{"formula": "C13H11CuN3O5S", "sg": "P1", "xc": "r²SCAN+rVV10", "E_f [eV atom⁻¹]": -0.2}
{"formula": "K2BiOF5", "sg": "I4mm", "xc": "PBEsol", "remark": "doubtful: two programs disagree under PBEsol", "orientationally averaged effective hole mass (harmonic average) [m_e]": 5.635}
{"formula": "Mg2Ni2RhO6", "sg": "C2/m", "xc": "HSE06", "calculated bandgap energy [eV]": 0.7}
{"formula": "LaCoAl4", "sg": "Cmcm", "xc": "r2SCAN", "magnitude of the Co quadrupole coupling constant [MHz]": 13.6, "frequency of the uppermost Co NQR line [MHz]": 2.91}
{"formula": "orthorhombic LiNpO8Sb2", "sg": "Cmmm, #65", "xc": "r²SCAN+U", "calculated smallest direct gap [eV]": 2.18, "calculated band gap including spin-orbit coupling [eV]": 1.99}
{"formula": "MgMn4Cr2O12", "sg": "C2", "xc": "r²SCAN+U+rVV10", "formation energy relative to the convex hull [meV atom⁻¹]": 90, "mass density [g/cm3]": 4.42}
{"formula": "cubic CaLa3N4", "sg": "Pm-3m, #221", "xc": "r2SCAN", "dNN(Ca–N) [Å]": 2.60, "dNN(La–N) [Å]": 2.60}
{"formula": "monoclinic Ag2Te3Zr", "sg": "C2/m, #12", "xc": "r²SCAN+rVV10", "formation energy relative to the convex hull [meV atom⁻¹]": 7, "cohesion energy [eV atom⁻¹]": 3.87, "mass density [g/cm3]": 6.87, "ΔEf with SOC [eV atom⁻¹]": -0.556}
{"formula": "tetragonal AgBaNaSe4Sn", "sg": "I-4, #82", "xc": "r²SCAN+rVV10", "Bader partial charge averaged over Na sites [e]": 0.84, "Bader partial charge averaged over Ag sites [e]": 0.30, "Bader partial charge averaged over Ba sites [e]": 1.50, "Bader partial charge averaged over Sn sites [e]": 1.28, "Bader partial charge averaged over Se sites [e]": -0.98}
{"formula": "L21 Co2GaTa", "xc": "r²SCAN+DMFT at 600 K with a fixed double counting", "magnetic-ion share of the DMFT DOS at the gap edge where that share is smaller (0 if gapless or if a wide band sets the gap) [%]": 0.00}
{"formula": "cubic Nb2TaZr", "sg": "Fm-3m, #225", "xc": "MACE-MPA-0 (machine-learned potential)", "lowest zone-centre optic mode frequency (negative when imaginary) [cm-1]": 64.40}
{"formula": "RuIrZnGa", "sg": "F-43m", "xc": "r2SCAN", "plasma energy [eV]": 6.92, "root-mean-square Fermi velocity [×10⁵ m/s]": 5.17, "electrical resistivity times electron MFP [×10⁻¹⁶ Ω m²]": 6.39, "degree of spin polarization of the current [%]": 0.0}
{"formula": "Ca4AgIn3", "sg": "P4/mmm", "xc": "r2SCAN", "interband ε2 at 0.5 eV": 49, "interband ε2 at 0.75 eV": 24, "interband ε2 at 1 eV": 14, "interband ε2 at 1.25 eV": 13, "interband ε2 at 1.5 eV": 15, "interband ε2 at 2 eV": 8.4}
{"formula": "orthorhombic PPdY", "sg": "Pnma, #62", "xc": "r2SCAN", "yttrium 4d density of states at the Fermi energy per eV per yttrium atom": 0.052, "palladium 4d density of states at the Fermi energy per eV per palladium atom": 0.012, "phosphorus 3p density of states at the Fermi energy per eV per phosphorus atom": 0.007}
{"formula": "orthorhombic CoCsHoSe3", "sg": "Cmcm, #63", "xc": "r²SCAN+rVV10", "average on-site force constant of Cs [N/m]": 30, "average on-site force constant of Ho [N/m]": 122, "average on-site force constant of Co [N/m]": 119, "average on-site force constant of Se [N/m]": 105}
{"formula": "tetragonal Nb2PtSn", "sg": "P4/mmm, #123", "xc": "r2SCAN", "lightness (L*)": 79, "a* value": -1, "colour coordinate b*": 11, "colour coordinate C* (CIELAB)": 11}
{"formula": "orthorhombic Co4Cu9Zr11", "sg": "Cmmm, #65", "xc": "r2SCAN", "number of 4d electrons per zirconium atom in filled states": 3.2, "Zr 4d-band center vs. EF (occupied states) [eV]": -2.09, "number of 3d electrons per cobalt atom in filled states": 7.9, "Co 3d-band center vs. EF (occupied states) [eV]": -1.90, "number of 3d electrons per copper atom in filled states": 9.7, "Cu 3d-band center vs. EF (occupied states) [eV]": -3.20}
{"formula": "rhombohedral Ca3S8SnSr3", "sg": "R-3m, #166", "xc": "r2SCAN", "Eg (r2SCAN, no SOC) [eV]": 1.49}
{"formula": "monoclinic NbS4Sn", "sg": "P2/m, #10", "xc": "HSE06+D3(BJ)", "calculated bandgap energy [eV]": 0.0}
{"formula": "tetragonal BiGaNi2Zr2", "sg": "I-42d, #122", "case": "at T = 600 K", "xc": "r2SCAN", "a-axis κph within one 100 nm crystallite [W m⁻¹ K⁻¹]": 3.2, "b-axis κph within one 100 nm crystallite [W m⁻¹ K⁻¹]": 3.2, "intragrain lattice thermal conductivity along c for a grain size of 100 nm [W m⁻¹ K⁻¹]": 2.6}
{"formula": "orthorhombic Ca4Pd3Si", "sg": "Pmm2, #25", "xc": "r2SCAN", "Fermi-level density of states [per eV per atom]": 0.45}
{"formula": "cubic Li2NaSb", "sg": "Fm-3m, #225", "xc": "HSE06", "atomic volume [Å³/atom]": 20}
{"formula": "orthorhombic GeHf4N2", "sg": "Cmcm, #63", "xc": "r2SCAN", "number of 5d electrons per hafnium atom in filled states": 2.8, "Hf 5d-band center vs. EF (occupied states) [eV]": -3.23, "number of 4s electrons per germanium atom in filled states": 1.2, "Ge 4s-band center vs. EF (occupied states) [eV]": -9.88, "number of 4p electrons per germanium atom in filled states": 3.0, "Ge 4p-band center vs. EF (occupied states) [eV]": -3.66}
{"formula": "delafossite CuO2Sc", "sg": "R-3m, #166", "case": "(11-20) biaxial strain, ε = +1.5%", "xc": "PBEsol+U", "atomic volume [Å³/atom]": 13, "experiment": "unstrained CuO2Sc (R-3m): volume = 12.75 Å³/atom (diffraction)"}